When Ta2MnRu (space group Fm-3m, #225) is calculated with r2SCAN, the CIELAB lightness is 80, the CIELAB a* is -1, the colour coordinate b* is -2 and the C*ab is 3.
When In3Y3RhCuZn (space group P-62c, #190) is calculated with MACE-MPA-0 (machine-learned potential), the lowest zone-centre optic mode frequency (negative when imaginary) is 57.62 cm^-1.
We ran r2SCAN + spin-orbit coupling on V6CrRh (space group Cmmm) and found that its Cr orbital moment for magnetization along the c axis is -0.003 Bohr magnetons.
We ran PBEsol on a neutral Ga vacancy in CsGaSe2 (space group C2/c) (32-atom cell, from the pure elements) and found that its formation energy E_f is 3.5 eV.
When Ba5Sb2 (space group C2/c, #15) is calculated with HSE06, the theoretical band gap Eg is 0.2 eV.
When Zr4AgAu3 (space group P4mm, #99) is calculated with r2SCAN, the Zr 4d partial density of states at the Fermi level per eV per Zr atom is 0.66, the Ag 4d partial density of states at the Fermi level per eV per Ag atom is 0.033 and the Au 5d partial density of states at the Fermi level per eV per Au atom is 0.046.
When LiFe2Pd3Al6 (space group C2/m, #12) is calculated with r2SCAN, the magnetic moment per atom is 0.0 Bohr magnetons per atom.
We ran r2SCAN on the Si/Si0.75Ge0.25(001) heterostructure with Tl replacing an interfacial Ge or Si atom (0.83 × 10¹⁴ atoms per square centimeter) (remark: the alloy is an ordered stand-in) and found that its E(solute at interface) − E(solute in bulk Si0.75Ge0.25) is 0.02 eV and its segregation energy relative to bulk silicon is -0.09 eV.
We ran HSE06 on Zn2AlO2N(310) (space group Cmc21, #36) (outermost layer ZnO, subsurface ZnAlON, from the bulk band edges) and found that its E_vac − E_CBM is 3.6 eV.
When Sc5Se2(110) (space group C2/c, #15) is calculated with r2SCAN, the work function φ is 2.8 eV.
We ran r2SCAN+rVV10 on C10H4I2O3 (space group P-1, #2) and found that its number of 2p electrons per carbon atom in filled states is 2.5, its occupied C 2p band center relative to the valence band maximum is -5.43 eV, its number of 1s electrons per hydrogen atom in filled states is 0.7, its occupied H 1s band center relative to the valence band maximum is -6.28 eV, its number of 2p electrons per oxygen atom in filled states is 4.3 and its occupied O 2p band center relative to the valence band maximum is -4.21 eV.
We ran r2SCAN on Ca2MnIr4Ga3 (space group P-4m2, #115) and found that its density of states at the Fermi level is 0.33 per eV per atom.
We ran r2SCAN+rVV10 on Co2GeTe5 (space group Pbam, #55) and found that its theoretical density is 7.03 g/cc, its energy above the convex hull of competing phases is 7 meV atom⁻¹, its atomization energy per atom is 3.47 eV atom⁻¹ and its N(EF) is 0.05 per eV per atom.
We ran HSE06 on the complex formed by substitutional indium on the gallium site and substitutional iron on the gallium site in GaN and found that its trap level Et − Ev (1+/0) is 0.05 eV, its trap depth Ec − Et (1+/0) is 3.15 eV, its trap level Et − Ev (0/1-) is 2.75 eV and its trap depth Ec − Et (0/1-) is 0.44 eV.
We ran r2SCAN on BiNbO4 (space group C2/c, #15) (remark: without LO-TO splitting) and found that its highest-frequency Γ mode without LO–TO splitting is 759 cm^-1. When BiNbO4 (Pnna) is measured, the highest zone-centre phonon is 894 cm⁻¹ (powder, Raman scattering at room temperature).
We ran r2SCAN on Zn2CoMn9N12 (space group Fmmm, #69) and found that its formation energy is -0.4 eV atom⁻¹.
When a neutral Pt vacancy (next to 4 Ni and 8 Pt) in Pt6PdNi (space group P4/mmm) (32-atom cell) is calculated with BEEF-vdW, the DOS within ~0.4 eV of EF is 1.368 states/eV per atom, the spin polarisation in the vicinity of the Fermi level is -19.55 %, the total magnetic moment per cell is 7.737 Bohr magnetons and the maximum local spin moment is 0.867 Bohr magnetons.
We ran r2SCAN on NbRuAs (space group F-43m, #216) and found that its Nb–Ru nearest-neighbor distance is 2.57 Å and its Ru–As nearest-neighbor distance is 2.57 Å.
We ran PET-OMat-S (machine-learned potential) on WNi3Ru (space group Cm) and found that its bulk modulus B is 241 GPa.
We ran r2SCAN on Ni9CuSb2 (space group P4/mmm, #123) and found that its ρ × λ (worst axis) is 42.8 ×10⁻¹⁶ Ω m² and its transport spin polarisation is 3 %.
When NaCaPS4 (space group P21/m, #11) is calculated with r2SCAN, the ⟨q_Bader⟩(Na) is 0.89 e, the ⟨q_Bader⟩(Ca) is 1.55 e, the ⟨q_Bader⟩(P) is 1.63 e and the ⟨q_Bader⟩(S) is -1.02 e.
When a neutral silver vacancy defect (next to 3 Ag, 1 S and 2 Te) in ordered AgTe0.5S0.5 (space group Pc, #7) (32-site supercell, all Δμ = 0 relative to the elemental phases) is calculated with optB88-vdW (remark: doubtful: it includes the strain energy of another functional's geometry), the formation energy E_f is 0.4 eV.
We ran r2SCAN + spin-orbit coupling on Ce2Fe17N3 (space group R-3m, #166) and found that its total spin magnetisation (μ₀M_spin) is 1.81 T.
We ran r2SCAN with HSE06 band edges on As on Se's site in wurtzite BeSe (space group P63mc) (in the growth that favours it most) (remark: further charges may be stable) and found that its E_form (EF at midgap) is 0.07 eV.